First-principles data

1. hexagonal RhIn6Sb2 (P-62m): r2SCAN+rVV10 imaginary part of the interband dielectric function at 3 eV 17, imaginary part of the interband dielectric function at 5 eV 4.7
2. orthorhombic MgTi4N5(011) (Immm), terminated by half a layer of Mg over N: DFT (r2SCAN) surface energy σ 1.89 J/m2
3. tetragonal Sc2O (I4_1/amd): DFT (r2SCAN) (remark: metallic, and in good metals electrons carry most of the heat) κe (Wiedemann–Franz, 300 K) 14 W/(m·K), ratio of bulk to shear moduli (K/G) 1.61, longitudinal sound velocity 7.64 km/s, sound velocity vT (shear mode) 4.46 km/s, average elastic wave velocity vm 4.94 km/s, Debye temperature θD 590 K, κL,min 1.5 W/(m·K)
4. Mg14InBi (P-6m2): DFT (r2SCAN) In 5s PDOS at EF (states/eV/In atom) 0.078, In 5p PDOS at EF (states/eV/In atom) 0.49, Bi 6s PDOS at EF (states/eV/Bi atom) 0.011, Bi 6p PDOS at EF (states/eV/Bi atom) 0.28
5. orthorhombic DyScS3 (Pnma): r2SCANh (remark: 4f levels left out) computed direct band gap 2.90 eV, computed Eg (with SOC) 2.72 eV
6. Mg2PdAu8 (C2/m): DFT (r2SCAN) absorptive part ε2 of the interband dielectric function averaged from 800 to 2500 nm 41
7. Al5P2AsN2 (I-4m2), at 3 GPa: DFT (r2SCAN) lowest zone-center optical phonon frequency (negative if imaginary) 83.60 cm^-1, average electronic part of the relative permittivity 7.093, static refractive index n(0) averaged over directions 2.663
8. monoclinic Tl2IrBr2F4 (C2/m): r2SCAN+rVV10 average QTAIM atomic volume of Tl 27.8 Å^3, average QTAIM atomic volume of Ir 13.3 Å^3, average QTAIM atomic volume of Br 30.2 Å^3, average QTAIM atomic volume of F 14.2 Å^3
9. trigonal ZnHgSeTe (P3m1), +1.5% biaxial strain in the (001) plane: DFT (PBEsol) lowest zone-center optical phonon frequency (negative if imaginary) 21.09 cm^-1
10. orthorhombic K2Cu2Te5 (Cmcm): DFT (r2SCAN) enthalpy of formation -0.51 eV per atom
11. hexagonal Cr4SnGeN2 (P-6m2): DFT (r2SCAN) EFG Vzz (N) -0.14 ×10²¹ V/m², N quadrupolar asymmetry parameter ηQ 0.00, absolute value of the nuclear quadrupole coupling constant of nitrogen 0.069 MHz, highest ν_NQR(N) 0.052 MHz
12. Sr2Ta2O7 (C2/m), Cl substituting for O (3-fold site), 1 in 21: SCAN+rVV10 computed largest energy gap near the Fermi level 2.961 eV, computed HOMO-LUMO energy gap ΔEHL 1.381 eV [measured: undoped Sr2Ta2O7 (Cmcm): band gap 4.6 eV (powder)]
13. CaAl2C2 (P-3m1): DFT (r2SCAN) axial strain εa (%) at a volume strain of 1% 0.30, Δc/c (%) per 1% ΔV/V 0.39
14. trigonal Cd2Zn2S3Se (P3m1): DFT (r2SCAN) enthalpy of formation -0.84 eV per atom
15. orthorhombic NiPdCu2 (Pmmn): DFT (r2SCAN) Drude plasma energy ħΩ_p 4.04 eV, RMS Fermi velocity 3.76 ×10⁵ m/s, bulk resistivity × electron mean free path 12.8 ×10⁻¹⁶ Ω m², ωp,min 3.55 eV, ωp,max 4.72 eV, ρλ product along the best axis 10.3 ×10⁻¹⁶ Ω m²
16. rhombohedral TiNb3O6 (R-3): r2SCAN+U ∂Eg/∂p 1.2 meV/GPa, computed dE_g/d ln V -0.19 eV, computed derivative of the smallest direct gap with respect to ln V -0.81 eV, bulk modulus of elasticity 164 GPa
17. orthorhombic TiPdAu2 (Pmmn): MACE-MPA-0 (machine-learned potential) (remark: without LO-TO splitting) highest-frequency Γ mode without LO–TO splitting 198 cm^-1
18. Mn3RhTe8 (R-3m): r2SCAN+rVV10 number of electrons in occupied 5p states per Te atom 4.3, centre of gravity of the occupied Te 5p states with respect to the Fermi energy -2.94 eV
19. tetragonal V2MnFe (P4/mmm): DFT (r2SCAN) imaginary part of the interband dielectric function at 0.5 eV 40, imaginary part of the interband dielectric function at 0.75 eV 46, imaginary part of the interband dielectric function at 1 eV 28, imaginary part of the interband dielectric function at 1.25 eV 21, imaginary part of the interband dielectric function at 1.5 eV 19, imaginary part of the interband dielectric function at 2 eV 18
20. monoclinic La4Cu2Au5 (P2/m): DFT (r2SCAN) average QTAIM atomic volume of La 22.2 Å^3, average QTAIM atomic volume of Cu 18.9 Å^3, average QTAIM atomic volume of Au 28.0 Å^3
21. TaNi2Si2 (I4/mmm): TPSS (remark: doubtful: it includes the strain energy of another functional's geometry) enthalpy of formation -0.54 eV per atom
22. NbAl3 on 3C-SiC(110): r2SCAN with HSE06 band edges (remark: this method failed its lab check) Ec − EF at the interface 0.45 eV, EF − Ev at the interface 1.77 eV
23. monoclinic RbAuPSe2S (C2/m): r2SCAN+rVV10 distance to the convex hull 1 meV per atom, E_coh per atom 3.39 eV per atom, crystallographic density Dx 5.17 g/cm3, ΔEf with SOC -0.604 eV per atom
24. double perovskite Ba2HoSbO6: DFT (PBEsol) (remark: not the ground state) lattice parameter along the a axis 8.393 angstrom, crystallographic density Dx 7.385 g/cm3, average nearest-neighbour interatomic distance 2.210 angstrom, shortest O–X distance (X in the first shell) 1.994 angstrom, largest O–ligand distance in the first coordination shell 2.202 angstrom [measured: a = 8.412 Å (neutron powder diffraction)]